Ge6Rh4Sr (space group P-6m2) was studied in DFT (PBEsol), where its formation enthalpy equals -0.5 eV atom⁻¹.
Within r2SCAN+rVV10, thorianite (O2Th) is found to have a V/N of 15 Å^3/atom. Experiment gives it a volume of 14.63 Å³/atom (diffraction).
Within r2SCAN+rVV10, HgPtS2 (space group C2/m) is found to have a formation enthalpy of -0.3 eV atom⁻¹.
Within r2SCAN meta-GGA, Bi3Ca5Cl (space group P63/mcm) is found to have a computed E_gap of 0.1 eV.
Within HSE06 hybrid DFT, H3Li2Na (space group P-3m1) is found to have a computed minimum direct band gap of 4.87 eV.
Within GLLB-SC, MgCdSnGeO6 (space group R3) (+3% biaxial strain in the (0001) plane) is found to have a directional harmonic mean hole mass ⟨1/m_h*⟩⁻¹ of 2.140 m₀.
Pd4P (space group Cmmm) was studied in r2SCAN meta-GGA, where its formation enthalpy equals -0.4 eV atom⁻¹.
Within PET-MAD-S 1.6 (machine-learned potential), Cu2InSb (space group P-6m2) (remark: without LO-TO splitting) is found to have a top zone-centre optical mode of 219 cm-1.
InLi2Mg (space group Fm-3m) was studied in r2SCAN meta-GGA, where its formation enthalpy equals -0.3 eV atom⁻¹.
β-BH4Na (space group P42/nmc) was studied in r2SCAN+rVV10, where its volumetric mass density equals 1.20 g/cm³, its energy relative to competing phases equals -85 meV per atom and its cohesive energy equals 3.19 eV atom⁻¹. Measurements on BH4Na (Fm-3m) find a density of 1.08 g/cm³.
NTi (+1.6% uniaxial strain along [111]) was studied in DFT (PBEsol), where its computed E_gap equals 0.0 eV. Experiment gives unstrained NTi (rock-salt (B1), Fm-3m) a band gap of 0 eV (a metal, no gap).
Within DFT-LDA, a (11-20) slab of ordered CdS0.5Te0.5 (space group P3m1) (6.5 Å film) is found to have a surface ionization energy of 5.8 eV.
Within DFT (PBE), K4WZnP4 (space group I222) is found to have a V/N of 28 Å^3/atom.
Au2CuIn (space group P3m1) (on the lattice of Au2AgIn) was studied in r2SCAN meta-GGA (remark: doubtful), where its average DOS within approximately ±0.2 eV of the Fermi level equals 0.262 states/eV per atom.
Al3NSb2 (space group I-4m2) was studied in DFT (PBE), where its average DOS within approximately ±0.2 eV of the Fermi level equals 0.215 states/eV per atom.
Within DFT (PBEsol), SiSr (space group Cmcm) (on the lattice of CaSi) is found to have an electron-phonon interaction constant lambda of 0.196 and an electron mean free path (EMFP) at 300 K of 9.490 nm.
TlYS2 (space group R-3m) was studied in HSE06@PBE, where its computed minimum direct band gap equals 3.311 eV.
Within r2SCAN meta-GGA, double perovskite Ba2O6SbY (space group Fm-3m) is found to have a computed E_P at the smallest direct gap of 0.00 eV.
Within HSE06@PBE, Se2Si (space group P3121) is found to have a computed E_gap of 2.3 eV. Experimentally, Se2Si (phase not stated) has a band gap of 2.4 eV.
As2BGa (space group P-4m2) was studied in PET-MAD-S 1.6 (machine-learned potential), where its V/N equals 18 Å^3/atom.
Re4Tc (space group R-3m) was studied in r2SCAN meta-GGA, where its V/N equals 15 Å^3/atom.
Within r2SCAN meta-GGA, B4NbSc (space group P6/mmm) is found to have a volumetric mass density of 5.27 g/cm³, a cohesive energy of 6.81 eV atom⁻¹ and a DOS(E_F) of 0.15 per eV per atom.
AlAuS2 (space group I-42d) was studied in HSE06 hybrid DFT, where its computed E_gap equals 1.9 eV.
Within HSE06 hybrid DFT, HgTaO3 (space group C2/m) is found to have a computed minimum direct band gap of 4.15 eV, a volumetric mass density of 7.86 g/cm³ and an energy relative to competing phases of -23 meV per atom.